DFT results

tetragonal Pt5Pd4Mn4 (I4/m, No. 87) by r2SCAN => net magnetization 0.00 Bohr magnetons per atom
tetragonal Zn11Ce (I41/amd, No. 141) by r2SCAN => volume 15.6 A^3/atom; vs measured: volume 16.24 Å³/atom (293 K, diffraction)
SrW4O12 (Im-3m) by r²SCAN+U => W local moment 0.06 μB
tetragonal In2CaBa2O6 (I4/mmm, No. 139) by r2SCAN => CBM effective mass 0.35 m_0
Nb2Ir2InBi (I-42d) by r2SCAN => Nb 4d orbital occupancy per atom 4.1, centre of gravity of the occupied Nb 4d states with respect to the top of the valence band -2.21 eV, Ir 5d orbital occupancy per atom 8.0, centre of gravity of the occupied Ir 5d states with respect to the top of the valence band -3.01 eV, In 5s orbital occupancy per atom 1.1, centre of gravity of the occupied In 5s states with respect to the top of the valence band -6.04 eV
cubic InCu4Mg (F-43m, No. 216) by r2SCAN => shortest Cu–Cu bond length 2.46 Å, nearest-neighbour bond length d(Cu–In) 2.90 Å, nearest-neighbour bond length d(Mg–Cu) 2.90 Å
tetragonal Ru4BaGe4 (I4/m, No. 87) by r2SCAN => worst-axis resistivity scaling figure of merit ρ0 × λ 24.4 ×10⁻¹⁶ Ω m²
orthorhombic Ag2RhY3 (Cmmm, No. 65) by r2SCAN => theoretical energy gap 0.00 eV
monoclinic Ge2V2O7 (C2/c, No. 15) by r²SCAN+U => Néel transition temperature 24 K, T_MFA 44 K, θCW -26 K, bandwidth of the spin-wave dispersion 13 meV, max. magnon speed 4.4 km/s, magnon velocity (minimum) 2.0 km/s
monoclinic InKS2 (C2/c, No. 15) by r²SCAN+rVV10 => Pugh ratio (K/G) 3.42, longitudinal acoustic velocity 3.53 km/s, sound velocity vT (shear mode) 1.62 km/s, average speed of sound 1.82 km/s, Debye temperature 179 K, glass limit of κ_lat 0.41 W m-1 K-1
rhombohedral VB3 (R-3m, No. 166) by PBEsol => frequency of the lowest Γ-point optical mode (negative values denote imaginary frequencies) 309.5 cm-1
FeMoO3 (C2/m) by HSE06 => maximum local magnetic moment 3.69 μB, spontaneous magnetization 0.00 T
cinnabar (mercury sulfide), Ag at the Hg position, in the growth that favours it most by r²SCAN+rVV10 with HSE06 band edges => formation energy (charge +3, Fermi level at VBM) 0.31 eV, formation energy (charge +2, Fermi level at VBM) 0.62 eV, formation energy (charge 0, Fermi level at VBM) 0.72 eV, formation energy (charge -1, Fermi level at VBM) 1.48 eV
orthorhombic MnCuCe2S5 (Cmc21, No. 36) by r2SCAN => Mn quadrupolar coupling magnitude 21.5 MHz, maximum manganese nuclear quadrupole resonance (NQR) frequency 6.37 MHz
rhombohedral Cu2Ag5 (R-3m, No. 166), In at the Ag position (site 1 of 3), 1 in 20 by r2SCAN (remark: doubtful) => DOS near EF (about ±0.4 eV) 0.248 states/eV per atom
trigonal VTiZrS6 (P3m1, No. 156) by HSE06+D3(BJ) (remark: without LO-TO splitting) => top zone-centre optical mode 417 cm-1
tetragonal Co9Si4B2 (I-42m, No. 121) by r2SCAN => maximum local magnetic moment 0.85 μB, spontaneous magnetization 0.50 T, modulus of the electron spin polarization P(EF) 17 %, energy gain of the FM state over the most stable alternative spin configuration 44 meV per magnetic atom
a-O0.625Al0.25Hf0.125, Cd at the Al position by HSE06 (remark: this method missed its lab check; a learned potential made the glass; only 3 of 6 sites gave a value) => standard deviation over sites of the vertical charge transition level above the VBM, charge 0 to -1 0.57 eV
RuP2(010)/CuCl(110) heterojunction by r²SCAN+rVV10 with HSE06 band edges => valence-band edge of RuP2 above that of CuCl -0.11 eV, conduction-band edge of RuP2 above that of CuCl -1.43 eV
R-3m CuGaO2(01-12) on Pbam PbZrO3(001) by r²SCAN+rVV10 with HSE06 band edges => valence-band edge of CuGaO2 above that of PbZrO3 1.48 eV, conduction-band edge of CuGaO2 above that of PbZrO3 0.383 eV
junction between InAs and InAlAs (56.25% In) (substrate: GaAs0.375Sb0.625(001)) by HSE06 with spin–orbit coupling => conduction-band edge of In0.5625Al0.4375As above that of InAs 0.593 eV, valence-band edge of InAs above that of In0.5625Al0.4375As 0.315 eV, theoretical band gap of InAs 0.319 eV, theoretical band gap of In0.5625Al0.4375As 1.227 eV
monoclinic AlAu2Ag (Cm, No. 8) by LDA => theoretical energy gap 0.00 eV
trigonal HoLi3Sb2 (P-3m1, No. 164), Ho monovacancy by r²SCAN with HSE06 band edges (remark: further charges may be stable; 4f levels left out) => (-/0) level relative to the valence band maximum 0.01 eV, (-/0) level's depth below the conduction band minimum 0.13 eV, (2-/-) level relative to the valence band maximum 0.02 eV, (2-/-) level's depth below the conduction band minimum 0.12 eV, (3-/2-) level relative to the valence band maximum 0.04 eV, (3-/2-) level's depth below the conduction band minimum 0.09 eV
rhombohedral GeSb2Se4 (R3m, No. 160) by HSE06 with spin–orbit coupling => σ/τ (undoped, 300 K) 0.32 ×10¹⁸ per Ω m s, σ/τ (undoped, 600 K) 1.5 ×10¹⁸ per Ω m s, σ/τ (undoped, 900 K) 3.5 ×10¹⁸ per Ω m s